Crystal; Symmetry; Case; Theory; Remark; Result; measured
orthorhombic palladium monogermanide; -; (011) facet, Ge-terminated, with Pd beneath; r²SCAN; -; work function 4.7 eV; -
GaInRh₂; P4/mmm, tetragonal; -; revTPSS; -; volume 15 Å³ per atom; -
Sr2Cu; Fm-3m; -; MACE-MPA-0 (machine-learned potential); -; bulk modulus 20 GPa; -
tetragonal O₄V₂Zn; -; at 2 gigapascals; GGA-PBEsol; -; "lattice constant a 5.829 Å; lattice constant c 8.364 Å; density 5.404 g/cm³; mean distance to the nearest neighbour 1.945 Å; shortest distance from O to its first shell of neighbours 1.927 Å; longest distance from O to its first shell of neighbours 2.013 Å"; "O4V2Zn (I41/amd) at ambient pressure: a = 5.953, c = 8.374 Å (1.8 K, neutron powder diffraction); O4V2Zn (spinel, Fd-3m) at ambient pressure: density = 5.17 g/cm³ (X-ray density)"
Y2ZnTiO6; P21/c; -; r2SCAN shifted to the HSE06 gap; -; "onset of direct absorption at 1 per μm 4.87 eV; computed onset above band gap 0.05 eV; onset of direct absorption at 10 per μm 5.09 eV; direct absorption at 589 nm 0.00 per μm; efficiency of an ideal solar cell 0.5 μm thick by direct absorption 0.0 %"; -
amorphous Si75Y17Al8 oxynitride with 52% N; -; -; r2SCAN with HSE06's shift; a learned potential made the glass; "computed Tauc gap 4.758 eV; refractive index at 633 nm 1.868"; -
CdTe₂Zn; Cm, monoclinic; -; r2SCAN+rVV10; -; "energy above hull 19 meV/atom; cohesive energy 2.51 eV/atom; density 5.75 g/cm³; formation energy with spin-orbit coupling -0.498 eV/atom"; -
Mn₃Sn; Pm3̄m, cubic; (111) facet; r²SCAN; -; work function 4.2 eV; -
Nb₃RuV₈; R3m, rhombohedral; -; r²SCAN; -; "electrons per atom (filled shells, Nb 4d) 4.2; band centre from the Fermi level (filled shells, Nb 4d) -1.84 eV; electrons per atom (filled shells, V 3d) 4.0; band centre from the Fermi level (filled shells, V 3d) -1.53 eV; electrons per atom (filled shells, Ru 4d) 7.2; band centre from the Fermi level (filled shells, Ru 4d) -2.59 eV"; -
As2Se2S; C2/m; -; r2SCAN+rVV10; -; "bulk over shear modulus 2.24; longitudinal sound speed 2.70 km/s; transverse sound speed 1.43 km/s; mean sound speed 1.59 km/s; Debye temperature 165 K; minimum lattice thermal conductivity 0.37 W/(m K)"; -
CaCuGaPd; R3m, rhombohedral; -; r²SCAN; -; "permittivity at 633 nm (ε1) -7.9; permittivity at 633 nm (ε2) 3.5"; -
BrH₂Tb; R3̄m, rhombohedral; at 600 kelvin; r2SCAN+rVV10; -; "median free path (heat carriers) 13 nm; median speed (heat carriers) 2.3 km/s; median lifetime (heat carriers) 5.3 ps"; -
nickel selenate; Cmcm, orthorhombic; at 300 kelvin; r2SCAN+U; -; "lattice thermal conductivity (a) 13 W/(m K); lattice thermal conductivity (b) 10 W/(m K); lattice thermal conductivity (c) 9.3 W/(m K)"; -
HfMnO₃; R3̄, rhombohedral; (101̄4) facet, O-terminated, with 2 O beneath; r2SCAN+U; -; "filled surface states above valence top 0.19 eV; empty surface states below conduction bottom 0.47 eV; tensile surface stress averaged over directions 1.9 N/m"; -
CaIrO3; Cmcm; -; revPBE+D3; -; spin moment of Ir 0.33 μB; -
InPd₁₄Sb; P4/mmm, tetragonal; 121Sb Mössbauer effect; r²SCAN; -; "isomer shift against InSb (Sb) 1.76 mm/s; quadrupole coupling (Sb) 1.98 mm/s; field gradient Vzz (Sb) -4.51 ×10²¹ V/m²; field gradient's asymmetry (Sb) 0.00"; -
moganite (silica); C2/c, monoclinic; vacancy on the oxygen sublattice (VO), 8f site at (0.21, 0.43, 0.69); DD-RSH-CAM; further charges may be stable; "transition level above valence band (+2/0) 4.56 eV; transition level below conduction band (+2/0) 6.32 eV"; -
Bi₂LiRb₅; P6₃/mmc, hexagonal; -; r2SCAN+rVV10; -; "field gradient Vzz (Li) -0.29 ×10²¹ V/m²; field gradient's asymmetry (Li) 0.00; quadrupole coupling size (Li) 0.277 MHz; highest NQR line (Li) 0.138 MHz; field gradient Vzz (Bi) -3.08 ×10²¹ V/m²; field gradient's asymmetry (Bi) 0.00"; -
lanthanum dialuminide; P6/mmm, hexagonal; -; r²SCAN; -; states at the Fermi level 0.52 per eV per atom; -
CuTe; P4/nmm; -; r2SCAN+rVV10; -; "exfoliation energy 21.8 meV/Å²; exfoliation energy 79 meV/atom; layer states at Fermi level 0.40 per eV per atom; layer work function 5.02 eV; layer thickness between outermost nuclei 3.67 Å"; -
LiSScSe; P3m1, trigonal; -; HSE06; -; "computed smallest direct gap 3.338 eV; hole mass (harmonic mean over directions) 0.417 m_e"; -
V₃Si on top of Si(111), with Ag segregation; -; -; r²SCAN; -; interface energy 0.86 J/m²; -
MoCd7As16; I222; -; r²SCAN; -; "shear modulus 17 GPa; Young's modulus 46 GPa"; -
Al₂BiY₅; I4/mcm, tetragonal; -; r²SCAN; -; "field gradient Vzz (Al) -1.71 ×10²¹ V/m²; field gradient's asymmetry (Al) 0.22; quadrupole coupling size (Al) 6.06 MHz; highest NQR line (Al) 1.80 MHz; field gradient Vzz (Bi) -18.7 ×10²¹ V/m²; field gradient's asymmetry (Bi) 0.00"; -